Ti4Nb3Al in P4/mmm; DFT-r2SCAN (remark: metallic, and in good metals electrons carry most of the heat); ratio of bulk to shear moduli (K/G) 3.14; longitudinal acoustic velocity 5.35 km/s; sound velocity v<sub>T</sub> (shear mode) 2.53 km/s; Debye sound velocity v<sub>D</sub> 2.85 km/s; T<sub>D</sub> 328 K; minimum lattice thermal conductivity κ<sub>min</sub> 0.87 W/(m K)
rubidium iron sulfide RbFe<sub>2</sub>S<sub>3</sub> in Cmcm, orthorhombic; DFT-r2SCAN; number of 4p electrons per rubidium atom in filled states 6.0; band center ε_4p − E<sub>VBM</sub> of occupied Rb states -10.60 eV; number of 3d electrons per iron atom in filled states 6.4; band center ε_3d − E<sub>VBM</sub> of occupied Fe states -3.12 eV; number of 3p electrons per sulfur atom in filled states 4.8; band center ε_3p − E<sub>VBM</sub> of occupied S states -2.88 eV
Ag3PS4 in Pmn21; evGW0@r2SCAN; theoretical smallest valence-to-conduction band gap at the same k-point 2.217 eV [lab value: band gap = 2.43 eV (powder, diffuse reflectance)]
La-Co-Ru-Au compound La<sub>6</sub>CoRu<sub>2</sub>Au in R3, rhombohedral; DFT-r2SCAN; stiffness matrix element C<sub>15</sub> 5.1 GPa
CaLaMnRuO6 in Pc; DFT-HSE06; theoretical E<sub>g</sub> (direct) 0.84 eV
CaS(100)/RbTmS<sub>2</sub>(0001); r2SCAN+rVV10; separation work 0.153 J m-2; smallest cross-interface atomic separation 3.62 Å; interface dipole potential 0.410 eV
In<sub>4</sub>P<sub>6</sub>N<sub>12</sub>S in Cm, monoclinic; DFT-r2SCAN; shear modulus μ 58.6 GPa; tensile modulus 134 GPa; Poisson's ratio 0.15; mass density 4.52 g/cm³; bulk modulus (K) 60.7 GPa; A<sub>U</sub> 1.6
aluminum chromium sulfide AlCr<sub>5</sub>S<sub>8</sub> in F-43m, cubic; DFT-r2SCAN; magnetization M 1.21 μ_B/atom